r2SCAN+D3(BJ)-ATM run on Sr2Sc2O5 [C2/m, No. 12] finished: V/N = 13.9 A^3/atom
DFT-r2SCAN run on Nb2MoO6 [Pna21, No. 33] finished: V/N = 11.7 A^3/atom
optB88-vdW run on O [Cmcm], started as P-1 finished: V/N = 11.4 A^3/atom
DFT-r2SCAN run on BaSrMg2Ag2 [Cmmm] finished: V/N = 30.1 A^3/atom
DFT-PBEsol run on Mo15Sn2Se19 [R-3c, No. 167], under biaxial strain of -3% in the (0001) plane finished: V/N = 20.7 A^3/atom
PET-OMat-S (machine-learned potential) run on MgZnS2 [P-4m2, No. 115], under biaxial strain of +1% in the (001) plane finished: V/N = 21.8 A^3/atom
DFT-r2SCAN run on YAgAl2 [R-3m, No. 166] finished: V/N = 19.5 A^3/atom
DFT-r2SCAN run on EuGd2O4 [Fd-3m, No. 227] finished: V/N = 17.1 A^3/atom
DFT-r2SCAN run on HfTa2Al4 [I4/mmm, No. 139] finished: V/N = 17.2 A^3/atom
DFT-r2SCAN run on iridium [Cm, No. 8] finished: V/N = 16.4 A^3/atom [experimental value: Ir (Fm-3m): volume = 14.15 Å³/atom (diffraction)]
PET-OMat-S (machine-learned potential) run on indium monobismuthide [P2/m, No. 10], (3+3) SL finished: V/N = 31.0 A^3/atom [experimental value: InBi (P4/nmm): volume = 29.88 Å³/atom (diffraction)]
PET-MAD-S 1.6 (machine-learned potential) run on Y2In2S [R-3m, No. 166], under biaxial strain of -1% in the (0001) plane finished: V/N = 26.0 A^3/atom
DFT-r2SCAN run on La2Ni4AuAs3 [P-4m2, No. 115] finished: V/N = 17.4 A^3/atom
DFT-HSE06 run on barium aluminum oxide [P6322, No. 182], under uniaxial strain of -1.2% in the [0001] direction finished: V/N = 14.8 A^3/atom [experimental value: unstrained BaAl2O4 (P6322): volume = 14.88 Å³/atom (diffraction)]
DFT-r2SCAN run on Na2Cd2TeO6 [C2/m] finished: V/N = 13.7 A^3/atom
r2SCAN+U+rVV10 run on Cs4Bi2CuCl12 [C2/m, No. 12] finished: V/N = 30.4 A^3/atom
r2SCAN+rVV10 run on LaZrTaO6 [P42nm, No. 102] finished: V/N = 13.8 A^3/atom
DFT-r2SCAN run on CaSc2Pd3 [P4/mmm, No. 123] finished: V/N = 19.2 A^3/atom
MACE-MPA-0 (machine-learned potential) run on BaMg5Ni2 [Immm] finished: V/N = 23.1 A^3/atom
r2SCAN+rVV10 run on Y3ZnTe2 [Immm, No. 71] finished: V/N = 27.7 A^3/atom
EAM (force field) run on CoPt2Cu2 [P-3m1, No. 164], under uniaxial strain of -1.2% in the [0001] direction finished: V/N = 12.5 A^3/atom
r2SCAN+U run on Ba2DyUO6 [I4/m, No. 87] finished: V/N = 16.5 A^3/atom
DFT-r2SCAN run on Hf3Co4Si4 [Immm] finished: V/N = 13.7 A^3/atom
r2SCAN+rVV10 run on RbPbSmBr6 [P-31c, No. 163] finished: V/N = 39.2 A^3/atom
DFT-r2SCAN run on ThMo2N5 [Pmmn, No. 59] finished: V/N = 14.0 A^3/atom
AM05 run on FeB-type hafnium monosilicide finished: V/N = 16.6 A^3/atom [experimental value: volume = 16.97 Å³/atom (diffraction)]
PET-OMat-S (machine-learned potential) run on Fe4PtNi [P6/mmm, No. 191] finished: V/N = 11.3 A^3/atom
r2SCAN+rVV10 run on AuTe2Br [Cm, No. 8] finished: V/N = 29.8 A^3/atom
r2SCAN+rVV10 run on MnGaSn2S5 [Cmc21] finished: V/N = 21.8 A^3/atom
MACE-MPA-0 (machine-learned potential) run on RhCo3Ni2Ga6 [I4/mmm] finished: V/N = 12.5 A^3/atom
DFT (LDA) run on Al4AsSb3 [I-42m, No. 121] finished: V/N = 26.7 A^3/atom
DFT (LDA) run on aluminium antimonide [R-3m, No. 166], P = 4 GPa finished: V/N = 20.9 A^3/atom [experimental value: AlSb (F-43m) at ambient pressure: volume = 28.86 Å³/atom (diffraction)]